formula	cell volume (measured)
AlH11SiC3O (C2/c, Z = 8, diffraction)	1466 Å³, or 10.78 Å³ per atom
NaPrTiO4 (P4/nmm, Z = 2, single crystal, single-crystal X-ray diffraction)	183.8 Å³, or 13.13 Å³ per atom
NiH6C4S6 (P21/c, 34 atoms per cell, 297 K, diffraction)	522 Å³, or 15.35 Å³ per atom
ZrSiO4 (tetragonal, I41/amd, 24 atoms per cell)	258.3 Å³, or 10.76 Å³ per atom